Calculated properties

1. MgPtTeO6 (P-31c, #163), at 300 K: DFT-r2SCAN median phonon group velocity (heat-carrying modes, κ_max direction) 2.5 km s⁻¹, median lifetime of heat-carrying phonons along the direction of highest thermal conductivity 17 ps
2. In2Ga2As3Sb (Fmm2, #42): DFT-HSE06 theoretical bandgap 0.41 eV
3. La3MnGaS7 (P63), at 600 K: DFT-r2SCAN 50% thermal conductivity accumulation frequency 35 cm-1, 90% thermal conductivity accumulation frequency 79 cm-1
4. marcasite-type FeSe2, +3% biaxial strain in the (010) plane: DFT-r2SCAN unit-cell parameter a 4.926 Å, unit-cell edge length b 5.717 Å, c lattice constant 3.690 Å, crystal density 6.832 g/cm^3, mean distance to the closest neighbouring atom 2.369 Å, minimum first-shell distance around Se 2.369 Å [experiment: FeSe2 (Pnnm): a = 4.789, b = 5.777, c = 3.579 Å (148 K, diffraction, on the paper's own axes); unstrained FeSe2 (ferroselite, Pnnm): density 7.134 g/cm³ (298 K, X-ray cell volume)]
5. Co3Ga2Ge2 (cobalt gallium germanide) (Immm, #71), (100) facet, 5.8 Å film: DFT-HSE06 workfunction 4.77 eV
6. MnHCO3 (P21/c, #14): r2SCAN+U+rVV10 2p-projected electron count per O site in the occupied bands 4.8, mean energy of the filled oxygen 2p states measured from the valence band edge -4.81 eV
7. Pt2Ni2AgIrAl6 (I4mm, #107): PET-OMat-S (machine-learned potential) θD from elastic constants 308.8 K
8. Cr(C3H6O)2(SCN)2 (P-1, #2): DFT-HSE06 theoretical bandgap 2.58 eV
9. Ca3GaO (Pm-3m), +0.8% biaxial strain in the (001) plane: HSEsol electronic density of states near the Fermi level (within about 0.2 eV) 0.525 states/eV per atom
10. Ba2AuSe (Pmmn): r2SCAN+rVV10 phonon free energy at 50 K 13 meV/atom, phonon free energy at 100 K 3 meV/atom, phonon free energy at 200 K -33 meV/atom, phonon free energy at 298 K -80 meV/atom, phonon free energy at 600 K -270 meV/atom, phonon free energy at 1000 K -582 meV/atom
11. PtZn3 intermetallic (P4/mmm, #123): DFT-r2SCAN atomic volume 14.4 Å³/atom
12. W5Al2C3 (R-3m): OFR2 electronic density of states near the Fermi level (within about 0.2 eV) 0.633 states/eV per atom
13. YRh4Zn3 intermetallic (P4/mmm, #123): DFT-r2SCAN wavelength of the dip in reflectivity 740 nm, reflectance at the dip 47 %
14. Cu2Au2TiO4 (P21/m): r2SCAN+U crystal density 9.56 g/cm^3, energy relative to competing phases 84 meV/atom, N(EF) 0.14 per eV per atom
15. Sc2TaNbO8 (scandium tantalum niobium oxide) (Pnc2, #30), at 4 GPa: DFT-PBEsol electron band mass 1.83 mₑ
16. C22H10Br2F4 (P-1): r2SCAN+rVV10 NN C–H separation 1.08 Å, NN C–F separation 1.33 Å, first-neighbor distance r(C–C) 1.36 Å, NN C–Br separation 1.87 Å